Values from experiment

[experimental] CdGeAs2 (I-42d, 16 atoms per cell, experimental value quoted from earlier work): cell volume = 394.6 Å³, or 24.66 Å³ per atom
[experimental] Ba2TlTaO6 (ordered perovskite, Fm-3m, Z = 4): cell volume = 596.9 Å³, or 14.92 Å³ per atom
[experimental] Be2SiO4 (phenacite, R-3, hexagonal axes, Z = 18): cell volume = 1112 Å³, or 8.82 Å³ per atom
[experimental] CsCdF3 (Pm-3m, 5 atoms per cell, 295 K, X-ray diffraction): cell volume = 89.02 Å³, or 17.80 Å³ per atom
[experimental] Li2Si2O5 (orthorhombic, Ccc2, 36 atoms per cell, diffraction): cell volume = 404.2 Å³, or 11.23 Å³ per atom
[experimental] Cu2O (Pn-3m, Z = 2): cell volume = 77.85 Å³, or 12.98 Å³ per atom
[experimental] K2NaH6N3 (P42/m, Z = 4, diffraction): cell volume = 606.5 Å³, or 12.64 Å³ per atom
[experimental] Ag2Se (P2221, 12 atoms per cell, diffraction): cell volume = 239.6 Å³, or 19.97 Å³ per atom
[experimental] NaAlSi (anti-PbFCl type, P4/nmm, Z = 2, single crystal, single-crystal XRD): cell volume = 125.1 Å³, or 20.85 Å³ per atom
[experimental] CsMgH3 (R-3m, hexagonal axes, Z = 9, X-ray and neutron powder diffraction at ambient conditions): cell volume = 757.7 Å³, or 16.84 Å³ per atom
[experimental] B (tetragonal boron-I, P42/nnm, 50 atoms per cell, single crystal, compact crystals): cell volume = 391.5 Å³, or 7.83 Å³ per atom
[experimental] Si3N4 (P63/m, 14 atoms per cell, 200 K, diffraction): cell volume = 145.4 Å³, or 10.39 Å³ per atom
[experimental] LaAlO3 (perovskite, Pm-3m, Z = 1, cubic perovskite cell): cell volume = 54.44 Å³, or 10.89 Å³ per atom
[experimental] Na3H5Se4O16 (P-1, 28 atoms per cell, diffraction): cell volume = 343.7 Å³, or 12.28 Å³ per atom
[experimental] Ba3MgTa2O9 (hexagonal perovskite, B-site ordered, P-3m1, 15 atoms per cell, ceramic, powder XRD): cell volume = 204.8 Å³, or 13.65 Å³ per atom
[experimental] CsNiBr3 (P63/mmc, Z = 2, 100 K, diffraction): cell volume = 296.6 Å³, or 29.66 Å³ per atom